Crystal & Symmetry & Case & Method & Remark & Result & measured \\
\hline
antifluorite lithium sulphide & - & -1% [111] uniaxial strain & PET-OMAD-S (machine-learned potential) & - & average lattice thermal conductivity at 300 K 12.29 W/m·K; lattice thermal conductivity κ$_{⊥}$ (normal to c) at 300 K 11.99 W/m·K; c-axis component of the lattice thermal conductivity tensor at 300 K 12.89 W/m·K; Tr(κ$_{L}$)/3 at 300 K with zero isotopic mass variance 12.77 W/m·K & - \\
WTlF$_{6}$ & R-3m & - & DFT-HSE06 & - & calculated E$_{g}$^dir 2.06 eV; calculated density 5.65 g cm⁻³ & - \\
Ce$_{3}$La$_{2}$P$_{4}$Te & R-3m & - & DFT-r2SCAN & - & formation enthalpy -1.82 eV per atom & - \\
3R-tungsten diselenide & R3m & - & r²SCAN+D4 & - & formation enthalpy -0.61 eV per atom & WSe2 (P63/mmc): formation enthalpy -185.3 kJ/mol (298 K) \\
ordered Sc$_{0.5}$In$_{0.5}$N & R-3m & (10-10) plane strained biaxially by -1.2% & PBEsol on HSE06 bands + SOC & - & orientation-averaged electron mobility at 300 K 117.3 cm²/(V s); average electron mobility in the strained plane at 300 K 123.2 cm²/(V s); out-of-plane component of the electron mobility μ$_{n}$ under in-plane strain (300 K) 105.5 cm²/(V s); μ$_{h}$ (300 K, directional average) 155.2 cm²/(V s); ⟨μ$_{h}$⟩ in the strained plane (300 K) 178.1 cm²/(V s); hole mobility μ$_{h}$ normal to the plane of strain at 300 K 109.3 cm²/(V s) & - \\
YLaO$_{2}$Se & P3m1 & - & DFT-r2SCAN & - & calculated density 5.90 g cm⁻³; decomposition energy (negative if stable) 31 meV/atom; cohesion energy 6.63 eV per atom & - \\
CrMgK$_{2}$Cl$_{6}$ & I4/mmm & - & r²SCAN+U+rVV10 & - & magnetization M 0.40 Bohr magnetons per atom & - \\
ordered Zr$_{0.5}$Ti$_{0.5}$N & P-6m2 & - & DFT-PBEsol & - & ρ(300 K) 15.8 uOhm cm & - \\
CuInGeSe4 & I-4 & - & r²SCAN+rVV10 & - & magnetization M 0.00 Bohr magnetons per atom & - \\
MnPS$_{4}$ & C2/m & - & r²SCAN+rVV10 & - & calculated density 2.87 g cm⁻³; decomposition energy (negative if stable) 18 meV/atom; cohesion energy 3.76 eV per atom; DOS at the Fermi level 0.18 per eV per atom & - \\
molybdomenite (lead selenite) & - & +1% uniaxial deformation along [100], cell otherwise fixed & rev-vdW-DF2 & - & hole effective mass (harmonic mean over directions) 2.012 m₀; strain energy 0.243 meV/atom; uniaxial stress (+ tensile, − compressive) 0.846 GPa & - \\
LiPS$_{2}$ & C2/c & - & HSE06+D3 & - & magnetization M 0.00 Bohr magnetons per atom & - \\
Hg$_{2}$BO$_{3}$ & C2/m & - & r²SCAN+rVV10 & - & average volume per atom 15.4 Å^3/atom & - \\
ordered AlSb$_{0.25}$As$_{0.75}$ & I-42m & - & r²SCAN+D3(BJ) & - & hole effective mass (harmonic mean over directions) 0.251 m₀ & - \\
SbAsBr6 & R3 & - & r²SCAN+D3 & - & calculated density 3.98 g cm⁻³; decomposition energy (negative if stable) 23 meV/atom & - \\
P$_{3}$NSe$_{3}$ & R3 & - & a fit to the RPA's screening (on r²SCAN's bands) & - & screening parameter 1.21 Å⁻¹ & - \\
SnHfO$_{3}$ & R-3 & - & r²SCAN+rVV10 & - & average volume per atom 17.0 Å^3/atom & - \\
GeBi2Te4 & R3m & sheet, 2 layers & rSCAN & doubtful & valence band maximum below the vacuum level 5.48 eV & - \\
Zn$_{2}$MgPr & Fm-3m & - & DFT-r2SCAN & - & formation enthalpy -0.36 eV per atom & - \\
PtLi$_{4}$H$_{4}$ & I4/m & - & r²SCAN+rVV10 & - & calculated density 4.62 g cm⁻³; decomposition energy (negative if stable) 79 meV/atom; cohesion energy 2.87 eV per atom; DOS at the Fermi level 0.17 per eV per atom & - \\
Ca(OH)Br (calcium hydroxide bromide) & C2/m & - & DFT-HSE06 & - & calculated electronic band gap 5.96 eV & - \\
AgBaLiS$_{2}$ & P3m1 & - & DD-RSH-CAM with spin-orbit coupling & - & calculated E$_{g}$^dir − E$_{g}$ (DD-RSH-CAM) 0.00 eV & - \\
Pt$_{3}$PrB & P4mm & - & DFT-PBE & - & bulk elastic modulus 169 GPa & - \\
K2LiCrF6 & Fm-3m & - & derived from r²SCAN+U and from harmonic phonons (PBEsol) & - & PBEsol harmonic phonon heat capacity per unit volume at 298 K 2.86 MJ/(m³·K) & - \\
CrNaSi$_{2}$O$_{6}$ & C2/c & - & r²SCAN+U & the magnetic order is undecided & saturation magnetization 0.33 T; energy advantage of parallel spin alignment over the best alternative arrangement 0.0 meV per magnetic atom & - \\
LaNa$_{3}$S$_{3}$ & Pm-3m & - & DFT-HSE06 & - & calculated E$_{g}$^dir 2.79 eV & - \\
LiFeF6 & R-3 & - & PBE+U & - & largest atomic magnetic moment 2.40 Bohr magnetons; saturation magnetization 0.00 T; energy advantage of parallel spin alignment over the best alternative arrangement -1 meV per magnetic atom & - \\
AlSc$_{5}$N$_{6}$ & P4/mmm & - & DFT-PBEsol & - & formation enthalpy -1.91 eV per atom & - \\
(001)-oriented scheelite lanthanum niobate surface & - & 11.7-Å-thick slab & rev-vdW-DF2 & - & valence band maximum below the vacuum level 7.02 eV & - \\
Ga$_{2}$Zn$_{6}$Ca$_{3}$N$_{8}$ & P3m1 & - & DFT-r2SCAN & - & formation enthalpy -0.52 eV per atom & - \\
Hf$_{2}$Ge & I4/mcm & (001) plane strained biaxially by +1.5% & DFT-PBEsol & - & calculated electronic band gap 0.00 eV & unstrained Hf2Ge (I4/mcm): band gap 0 eV (metallic, no gap) \\
Co$_{9}$O$_{10}$ & C2 & - & r²SCAN+U & - & calculated density 4.90 g cm⁻³; decomposition energy (negative if stable) 110 meV/atom & - \\